Calculated properties

crystal  symmetry  case  theory  result  expt.
tetragonal zircon BiVO<sub>4</sub>  #141  -  r²SCAN  lowest optical phonon frequency at Γ (imaginary shown as negative) 64.87 cm⁻¹; κ<sub>l</sub>,avg (300 K) 1.903 W/(m K); lattice thermal conductivity κ<sub>⊥</sub> (normal to c) at 300 K 1.602 W/(m K); lattice contribution to the c-axis thermal conductivity at 300 K 2.505 W/(m K); isotropic average of the lattice thermal conductivity tensor at 300 K in the absence of isotopic disorder 1.904 W/(m K)  BiVO4 (C2/c): thermal conductivity = 1.74 W/(m K) (polycrystal, 96% dense, 295 K, laser flash diffusivity with DSC heat capacity)
Cu<sub>2</sub>HgIn<sub>2</sub>S<sub>5</sub>  #8  n-type carriers  HSE06 with spin–orbit coupling  max. power factor/τ (T = 300 K) 1.3 ×10¹⁰ W/(m K² s); max. power factor/τ (T = 600 K) 3.8 ×10¹⁰ W/(m K² s); max. power factor/τ (T = 900 K) 6.8 ×10¹⁰ W/(m K² s)  -